In experiments on MgAl2O4 (Fd-3m), the electronic permittivity is 3 (from n squared). In experiments on MgAl2O4 (spinel), the refractive index is 1.712 (red light). Within EV93, MgAl2O4 in R3m is found to have an average high-frequency dielectric constant of 3.009, a zero-frequency electronic refractive index (directional average) of 1.735 and a birefringence n_∥ − n_⊥ relative to the optic axis of -0.009.
P4/nmm BiOF(001) on I-42d CuInS2(110) was studied in r2SCAN+rVV10, where its work of separation W_sep equals 0.541 J m⁻², its shortest interfacial contact distance equals 2.16 Å and its interfacial dipole shift equals -1.02 eV.
ZrMn2BC in Cmcm was studied in r2SCAN meta-GGA, where its EFG V_zz (Zr) equals 5.21 ×10²¹ V/m², its η_Q(Zr) equals 0.18, its magnitude of C_Q(Zr) equals 22.2 MHz, its highest Zr NQR frequency equals 6.61 MHz, its EFG V_zz (Mn) equals 3.36 ×10²¹ V/m² and its η_Q(Mn) equals 0.69.
Sc₆Si₂PSe₃ in C2/m, #12 was studied in r2SCAN meta-GGA, where its mean ε2 over 800–2500 nm (interband only, no Drude term) equals 9.4.
TiSiS in P4/nmm, #129 was studied in r2SCAN meta-GGA, where its elastic modulus c11 equals 284 GPa, its elastic modulus c12 equals 82.9 GPa, its elastic modulus c13 equals 72.5 GPa, its elastic modulus c33 equals 223 GPa, its elastic modulus c44 equals 91.0 GPa and its elastic modulus c66 equals 130 GPa.
CuBa in R-3m, #166 was studied in r2SCAN+rVV10, where its occupation n_5p per Ba atom equals 6.0, its occupied Ba 5p band centre relative to E_F equals -14.26 eV, its occupation n_3d per Cu atom equals 9.9 and its occupied Cu 3d band centre relative to E_F equals -3.01 eV.
AgCu₃Ca₂P₄ in P-4m2, #115 was studied in r2SCAN meta-GGA, where its elastic modulus c11 equals 125 GPa, its elastic modulus c12 equals 78.3 GPa, its elastic modulus c13 equals 76.6 GPa, its elastic modulus c33 equals 150 GPa, its elastic modulus c44 equals 44.2 GPa and its elastic modulus c66 equals 28.0 GPa.
PdCs₂Te₂ in Immm, #71 was studied in PET-OMAD-S (machine-learned potential), where its shear modulus (VRH average) equals 7.41 GPa, its polycrystalline Young's modulus (Hill) equals 19.91 GPa, its Poisson's ratio ν_H in the Hill approximation equals 0.343, its polycrystalline longitudinal sound velocity equals 2.353 km/s, its transverse sound velocity v_t of the polycrystalline aggregate equals 1.149 km/s and its elastic-constant Debye temperature T_D equals 115.2 K.
In the lab, unstrained CuGaSe2 (I-42d) shows a highest zone-centre phonon of 257 cm⁻¹ (polarised infrared reflectivity). Within DFT (PBEsol), chalcopyrite CGSe (+1% biaxial strain in (100), no Poisson relaxation) (remark: without LO-TO splitting) is found to have a highest phonon wavenumber at q = 0 (without LO–TO splitting) of 236 cm^-1.
Within r2SCAN+U+rVV10 shifted to the HSE06 gap, MnTl₃NaCl₆ in R-3c, #167 is found to have a n_⊥c (λ = 589 nm) of 2.02 and a c-axis refractive index at 589 nm of 1.98.
Within r2SCAN with HSE06 band edges, interstitial Cs in Cs4Mg3H10 in Cmce (in equilibrium with the phases into which the crystal would decompose) (remark: further charges may be stable) is found to have a defect formation energy of the +1 charge state for E_F at the valence band edge of -0.99 eV.
ScY₇O₁₂ in C2/c, #15 was studied in r2SCAN meta-GGA, where its b-axis hole mass m_h,b equals 4.7 mₑ, its m* of holes at 10° from the normal to (001) equals 4.8 mₑ and its m* of holes at 10° from the a-axis equals 5.8 mₑ.